Calculated properties

Within r2SCAN with independent particles and HSE06's gap, where absorption reaches 1 per μm, defect chalcopyrite HgGa2S4 (I-4) (on the r2SCAN structure) is found to have a calculated optical gap of 2.69 eV. When it is measured, the band gap is 2.84 eV (single crystal, photoelectric measurements).

Within r2SCAN+rVV10 with independent particles and G0W0's gap, where absorption reaches 1 per μm, BiSbTeSe₂ (R3m) (geometry optimized at the r²SCAN+rVV10 level) is found to have a calculated optical gap of 0.93 eV. In the lab, BiSbTeSe2 (tetradymite solid solution, R-3m) shows a band gap of 0.3 eV (77 K, scanning tunneling spectroscopy).